Simulation summary

Formula	Space group	Theory	Result	expt.
calcium indium germanide Ca3In4Ge2	P-62m, No. 189	r²SCAN	field gradient Vzz (Ca) 1.22 ×10²¹ V/m²; field gradient's asymmetry (Ca) 0.34; quadrupole coupling size (Ca) 1.20 MHz; highest NQR line (Ca) 0.254 MHz; field gradient Vzz (Ge) -12.4 ×10²¹ V/m²; field gradient's asymmetry (Ge) 0.00	-
As	P-3m1, No. 164	r2SCAN+rVV10	field gradient Vzz (As) -9.65 ×10²¹ V/m²; field gradient's asymmetry (As) 0.00; quadrupole coupling size (As) 72.6 MHz; highest NQR line (As) 36.3 MHz	As (R-3m): quadrupole coupling 45.444 MHz (for As, for ⁷⁵As, at 298 K, by nuclear quadrupole resonance, on a polycrystal), NQR frequency 22.72 MHz (for As, for ⁷⁵As, at room temperature, by pulsed nuclear quadrupole resonance, on a powder)